{"formula": "half-Heusler HfPdSn", "sg": "F-43m", "xc": "r2SCAN + spin-orbit coupling", "remark": "The undoped crystal's own electrons and holes change the coefficient by 10 μV/K or more up to 10¹⁹ per cm³ at 600 K and up to 10²⁰ at 900 K, and the second set's often at heavier doping and lower temperature too. Those values, of which some even have their sign reversed, hang on the gap, and on giving electrons and holes the same relaxation time. HSE06 gives these bands a gap of 0.57 eV", "S_undoped(300 K) with DOS scattering [uV/K]": -319, "S_undoped(600 K) with DOS scattering [uV/K]": -148, "S_undoped(900 K) with DOS scattering [uV/K]": -94}
{"formula": "AmNa3Cl6", "sg": "R3", "xc": "r2SCAN+rVV10", "enthalpy of formation [eV atom⁻¹]": -2.2}
{"formula": "Ni2WC8N8", "sg": "I4/mcm", "xc": "r2SCAN", "bulk modulus B_0 [GPa]": 37}
{"formula": "NaMgNpCl6", "sg": "P-31c", "xc": "r2SCAN+U", "number of electrons in occupied 6d states per Np atom": 1.6, "number of electrons in occupied 5f states per Np atom": 4.2, "barycentre of the filled part of the Np 5f band referenced to the valence band edge E_v [eV]": -0.19, "number of electrons in occupied 3p states per Cl atom": 5.6, "barycentre of the filled part of the Cl 3p band referenced to the valence band edge E_v [eV]": -3.11}
{"formula": "Cr2GdK2RbO8", "sg": "C2", "xc": "r2SCAN+U", "m_e* (DOS) [m0]": 7.5, "N_C (300 K) [cm⁻³]": 5.1e+20, "ΔE to next CB (same spin) [eV]": 0.01, "energy distance to the bottom of the conduction band of opposite spin [eV]": 0.79, "hole effective mass m_p* [m0]": 5.8, "hole density-of-states effective mass [m0]": 7.7}
{"formula": "zinc-blende cadmium(II) selenide", "sg": "F-43m", "case": "biaxially strained by -1% in the (110) plane", "xc": "HSE06", "V/N [Å³ per atom]": 29, "measured": "unstrained CdSe (P63mc): volume = 28.05 Å³/atom (diffraction)"}
{"formula": "Pd4Ru", "sg": "I4/m", "xc": "r2SCAN", "elastic constant C16 [GPa]": -31.7}
{"formula": "PbH4Se", "sg": "Cmcm", "xc": "r2SCAN shifted to the HSE06 gap + spin-orbit coupling", "theoretical absorption onset energy minus bandgap [eV]": 0.12, "threshold energy for direct absorption of 10 per micrometer [eV]": 2.35, "linear absorption coefficient (direct transitions, 589 nm) [per μm]": 0.00, "η_max of an ideal 0.5 μm thick solar cell (direct transitions only) [%]": 15.8}